LaIrIn2 (Cmcm) | DFT (PBEsol) | incompressibility: 95 GPa
Ca3Au2 (P4/mbm) | DFT (r2SCAN) | incompressibility: 46 GPa
Ta2HfC3 (Immm) | DFT (PBEsol) | incompressibility: 313 GPa
MgIrRhAl (F-43m) | DFT (PBEsol) | incompressibility: 189 GPa
Mg2CrWO6 (P1) | r2SCAN+U | incompressibility: 196 GPa
Er4PdGa12 (Im-3m) | DFT (r2SCAN) | incompressibility: 90 GPa
Ba8As5Te (I-4) | r2SCAN+rVV10 | incompressibility: 34 GPa
AlWO4 (Immm) | DFT (r2SCAN) | incompressibility: 258 GPa
SiSe2 (P-3m1) | PBEsol+D3(BJ) | incompressibility: 54 GPa
Pd5ZnBi (P4/mmm) | DFT (PBEsol) | incompressibility: 150 GPa
Cu3Sn (Cmcm) | DFT (r2SCAN) | incompressibility: 125 GPa; vs expt.: bulk modulus = 113.8 GPa (by the pulse-echo method)
CaPdTe (P-6m2) | PET-MAD-S 1.6 (machine-learned potential) | incompressibility: 66 GPa
BaSrGe4Sb4 (P2/m) | rVV10 | incompressibility: 36 GPa
RhPtAl2 (Cmmm) | hybrid DFT (HSE06) | incompressibility: 210 GPa
Zr3WN6 (Ia-3) | r2SCAN+rVV10 | incompressibility: 240 GPa
AgPt3 (Pmmm) | PET-OMAD-S (machine-learned potential) | incompressibility: 215 GPa
LiNi2Ga3 (P4/mmm) | DFT (r2SCAN) | incompressibility: 108 GPa
triclinic EuBO3 | DFT (r2SCAN) | incompressibility: 98 GPa
ScPd6Ga (Cmmm) | DFT (r2SCAN) | incompressibility: 163 GPa
Bi3Se3S (P21/m) | r2SCAN+rVV10 | incompressibility: 42 GPa
CuAl (Pnma) | DFT (r2SCAN) | incompressibility: 124 GPa
Li2ZnTiO4 (Pmn21) | r2SCAN+U | incompressibility: 90 GPa
Sc2MgPd4Ga (P4/mmm) | DFT (r2SCAN) | incompressibility: 125 GPa
CaV2O6 (C2/m) | DFT (r2SCAN) | incompressibility: 34 GPa; vs expt.: bulk modulus = 49.1 GPa (powder, high-pressure synchrotron X-ray diffraction)
Li2H4TeO6 (P1) | r2SCAN+D4 | incompressibility: 54 GPa
Nowotny–Juza LiZnAs | DFT (r2SCAN) | incompressibility: 61 GPa
Hf5Mn4Co (P4/mmm) | DFT (r2SCAN) | incompressibility: 124 GPa
Cr3Ga (Fm-3m) | DFT (r2SCAN) | incompressibility: 111 GPa
CrO(PO4) (P4/n) | r2SCAN+U+rVV10 | incompressibility: 55 GPa
K2CdSn (Cmcm) | DFT (r2SCAN) | incompressibility: 15 GPa
V2AlC MAX phase (P63/mmc) | DFT (r2SCAN) | incompressibility: 186 GPa; vs expt.: bulk modulus = 152 GPa (sound velocities)
TiMnCoGe (F-43m) | DFT (r2SCAN) | incompressibility: 221 GPa